Crystal; Space group; Case; Method; Result; expt.
Mg2InSbO6; #146; -; r2SCAN; "average frequency weighted by the Mg partial VDOS 331 1/cm; average frequency weighted by the In partial VDOS 175 1/cm; average frequency weighted by the Sb partial VDOS 243 1/cm; average frequency weighted by the O partial VDOS 460 1/cm"; -
VO2; #15; at 300 K; r²SCAN+U; "lattice contribution to the thermal conductivity 15 W m⁻¹ K⁻¹; lattice thermal conductivity κ_pure of isotopically pure material 15 W m⁻¹ K⁻¹; lattice thermal conductivity at a crystallite size of 100 nm 9.5 W m⁻¹ K⁻¹; phononic thermal diffusivity 5.9 mm²/s; isochoric heat capacity per unit volume 2.53 MJ/(m³ K); mode-heat-capacity-weighted average anharmonic linewidth as a percentage of frequency 1.0"; VO2 (P21/c): thermal conductivity = 3.5 W/(m K) (polycrystal, 99% dense, 295 K, laser flash)
ordered BaPt3As0.5P0.5; #166; -; r2SCAN; "G-modulus 34.0 GPa; modulus of elasticity in tension 93.5 GPa; Poisson's ratio ν 0.38; density 12.3 g cm⁻³; hydrostatic bulk modulus 125 GPa; elastic anisotropy (universal index) 0.35"; -
Y0.667Sc5.333WO12; #148; random solid solution; r2SCAN; "E_mix 7.2 meV atom⁻¹; interaction parameter Ω 0.232 eV per shared site; density 5.10 g cm⁻³; excess volume relative to Vegard's law 0.2 %"; -
Ac3ScRh2O9; P-3m1; -; r2SCAN; "mh (∥ ab) 3.6 mₑ; hole effective mass along c 2.8 mₑ"; -
LaPd3Bi3; #176; -; r²SCAN+rVV10; "La 5d PDOS at EF (states/eV/La atom) 0.81; La 4f PDOS at EF (states/eV/La atom) 0.061; Pd 4d PDOS at EF (states/eV/Pd atom) 0.25; Bi 6s PDOS at EF (states/eV/Bi atom) 0.059; Bi 6p PDOS at EF (states/eV/Bi atom) 0.75"; -
LaY15O24; #5; -; r2SCAN; "E_hull 7 meV atom⁻¹; energy of cohesion 7.20 eV/atom; density 5.09 g cm⁻³"; -
Rb3Ge2Br5Cl2; #139; -; r²SCAN+rVV10; mh (∥ ab) 0.086 mₑ; -
ordered GaAs0.75P0.25; #215; As 3d, reference: arsenic, in space group 166; r2SCAN; "core-electron binding energy (CEBE) measured from the VB top 40.41 eV; XPS chemical shift -1.29 eV; initial-state contribution to the core-level shift -1.60 eV; final-state contribution to the core-level shift 0.31 eV"; -
Ga7AlSe5S3; P3m1; +6.75% shear strain between [1-100] and [11-20]; PBEsol+D3; theoretical minimum vertical band gap 1.195 eV; -
KCo2Se3; #11; -; r2SCAN; "mean Bader charge on potassium atoms 0.81 e; mean Bader charge on cobalt atoms 0.61 e; mean Bader charge on selenium atoms -0.68 e"; -
ordered Sr0.5Ca0.5HfO3; #26; -; r2SCAN; formation energy per atom -3.64 eV/atom; -